Reported measurements

Task: give the experimental result for Gd2Mn3Cu9P7 (P-6, Z = 1, 173 K, diffraction).
Answer: volume of the unit cell 303 Å³, or 14.43 Å³ per atom

Task: give the experimental result for MnI2 (CdI2 type, P-3m1, 3 atoms per cell).
Answer: volume of the unit cell 102.2 Å³, or 34.07 Å³ per atom

Task: give the experimental result for H8C5SN2O4 (P21/c, Z = 4, 120 K, diffraction).
Answer: volume of the unit cell 776.4 Å³, or 9.71 Å³ per atom

Task: give the experimental result for AlAs (cubic, F-43m, 8 atoms per cell).
Answer: volume of the unit cell 181.5 Å³, or 22.69 Å³ per atom

Task: give the experimental result for SbO2 (C2/c, 24 atoms per cell, diffraction).
Answer: volume of the unit cell 303.8 Å³, or 12.66 Å³ per atom

Task: give the experimental result for Al2Mn3(SiO4)3 (spessartite (garnet, S1_4), Ia-3d, Z = 8).
Answer: volume of the unit cell 1561 Å³, or 9.76 Å³ per atom

Q: What volume of the unit cell has been measured for KVH2I2O9 (P212121, 60 atoms per cell, 293 K, diffraction)?
A: 857.2 Å³, or 14.29 Å³ per atom.

Q: What volume of the unit cell has been measured for Np3As4 (Th3P4 type, I-43d, 28 atoms per cell)?
A: 617.6 Å³, or 22.06 Å³ per atom.